Simulation summary

r2SCAN run on PbCl2 (space group P42/mnm) finished: crystallographic density Dx = 4.57 g/cm3, signed distance to the hull of all other phases (positive above) = 44 meV atom⁻¹, cohesive energy Ec = 3.16 eV per atom [observed: PbCl2 (Pnma): density = 5.85 g/cm³ (293 K), cohesive energy = 797.8 kJ/mol (298 K)]
DD-RSH-CAM with spin-orbit coupling run on Rb3KNa2P2 (space group P3m1) finished: theoretical lowest direct band-to-band transition energy minus band gap in DD-RSH-CAM = 0.00 eV
PBE+U run on strained MgO/NiO/MgO/Au(100) (ε = −1%) finished: electron work function = 3.64 eV, ordering energy (ΔE_ord) = 78.7 meV, work of separation (WoS) = 0.344 J/m2
r2SCAN run on CsCl-type PdIn, species: O2 finished: energy liberated on incorporation of O2 = 5.52 eV per molecule, O2 mass uptake (step 1) = 3.3 %
r2SCAN run on PdSeS (space group P213) finished: theoretical band gap = 0.0 eV [observed: PdSeS (PdS2 type): band gap = 0.65 eV]
r2SCAN run on BaSnCl4 (space group Amm2) finished: crystallographic density Dx = 3.51 g/cm3, signed distance to the hull of all other phases (positive above) = 31 meV atom⁻¹, cohesive energy Ec = 3.76 eV per atom
r2SCAN run on YMn2PN (space group Cmcm) finished: net magnetic moment μ = 0.0 Bohr magnetons per atom
r2SCAN run on KGaSnO4 (space group C2/m) finished: crystallographic density Dx = 4.67 g/cm3, signed distance to the hull of all other phases (positive above) = 24 meV atom⁻¹, cohesive energy Ec = 4.56 eV per atom
PBEsol run on LaYCu2O4 (space group P2/m) (remark: doubtful: it relaxed to a cell whose proportions differ from the given one's by over 8%) finished: E_f = -2.4 eV per atom
r2SCAN run on lead tetrafluoride (space group P62) finished: net magnetic moment μ = 0.0 Bohr magnetons per atom
r2SCAN run on Cs4PtCN2 (space group P4/mmm), nonmagnetic calculation finished: mean atomic volume = 30 Å3/atom
optB86b-vdW run on Hg3Te2Br2 (space group R32) finished: crystallographic density Dx = 7.33 g/cm3, signed distance to the hull of all other phases (positive above) = 34 meV atom⁻¹ [observed: Hg3Te2Br2 (cubic, I213): density = 7.59 g/cm³ (calculated from X-ray cell)]
r2SCAN run on ordered In0.5Al0.5Sb (space group P-4m2) finished: E_f = -0.3 eV per atom
r2SCAN run on Mg2Ti4C3O3 (space group P-3m1) finished: electrical resistivity at 300 K = 30 μΩ-cm
G0W0 from HSE06 run on chromium antimonate (space group Cmmm), start: HSE06 finished: QP energy gap Eg from HSE06-based G0W0 = 3.62 eV, minimum spin-conserving direct band gap (HSE06+G0W0) = 3.81 eV, CBM exchange splitting (G0W0, HSE06 starting point) = 0.00 eV, valence band edge spin splitting (HSE06+G0W0) = 0.00 eV
LDA run on rock-salt lead(II) telluride finished: mean atomic volume = 33 Å3/atom [observed: volume = 33.73 Å³/atom (diffraction)]
PET-OMat-S (machine-learned potential) run on NiAu7 (space group Fm-3m) finished: lowest zone-center optical phonon frequency (negative if imaginary) = 32.67 cm-1
r2SCAN run on lutetium (space group P63/mmc) (remark: without LO-TO splitting) finished: highest-frequency Γ mode without LO–TO splitting = 127 cm-1
HSE06 run on TiMoH4 (space group R-3m) finished: theoretical band gap = 0.0 eV
PBEsol run on zinc-blende GaP (space group F-43m) finished: incompressibility = 85 GPa [observed: bulk modulus = 89 GPa (cubic)]
r2SCAN+D4, averaged at 300 K run on GeIBr (space group Pmmn) finished: ⟨mh*⟩ = 0.38 m0
LDA run on stannite Cu2ZnGeSe4 (space group I-42m) finished: mean atomic volume = 21 Å3/atom [observed: volume = 21.73 Å³/atom (diffraction)]
r2SCAN run on Li4ZnP2 (space group R-3m) finished: incompressibility = 53 GPa
LDA run on Ba2AgAuSb2 (space group P-6m2) finished: crystallographic density Dx = 7.782 g/cm3, mean nearest-neighbour (NN) spacing = 3.001 Å, cell parameter a = 4.727 Å, lattice parameter c = 9.075 Å, mean Sb-site bond distance (CN = 3) = 2.729 Å